GaBP2 (P-4m2) was studied in HSE06@PBE, where its calculated band gap equals 1.06 eV.
Pt2CoFe3 (P3m1, no. 156) was studied in PET-OMat-S (machine-learned potential), where its lowest optical phonon at the zone centre (negative if imaginary) equals -56.44 cm⁻¹.
Within r²SCAN, GaAuFe6 (R-3m, no. 166) is found to have a density of 9.63 g/cm³, an energy above competing phases of 94 meV/atom, a cohesive energy of 4.25 eV/atom and a states at Fermi level of 0.69 per eV per atom.
Within r2SCAN+U, YbHfO3 (Pnma) (no spin) is found to have a density of 10.45 g/cm³.
Within r²SCAN, AuTcNb6 (Pm-3, no. 200) is found to have a formation energy of -0.17 eV/atom.
Within GGA-PBE, rutile magnesium fluoride (P42/mnm, no. 136) is found to have a calculated band gap of 6.81 eV. In the lab, MgF2 (P42/mnm) shows a band gap of 12.0 eV.
cadmium metaarsenate (P-31m, no. 162) (under uniaxial strain of +0.75% in the [0001] direction) was studied in GGA-PBEsol, where its mean transverse strain equals -0.121 %.
HfTi2N3 (I4/mmm) was studied in GGA-PBEsol, where its volume equals 10.1 Å³/atom.
Zr2Cu4Ga (R-3m) was studied in r²SCAN, where its formation energy equals -0.23 eV/atom.
Within rVV10, boron nitride (P-6m2, no. 187) (initial symmetry P-6m2) is found to have a calculated smallest direct gap of 4.428 eV. In the lab, BN (hexagonal (h-BN), P63/mmc) shows a smallest direct gap of 6.45 eV (film, doped, 300 K, photocurrent excitation spectroscopy).
V2Si (I4/mmm, no. 139) was studied in GGA-PBE, where its density equals 5.50 g/cm³, its energy above competing phases equals 114 meV/atom, its cohesive energy equals 5.54 eV/atom and its states at Fermi level equals 0.58 per eV per atom. Measurements on V2Si (phase not stated) find a density of 5.48 g/cm³ (288 to 298 K).
A sheet of silicon phosphide was studied in GGA-PBEsol, where its electron affinity equals 3.86 eV.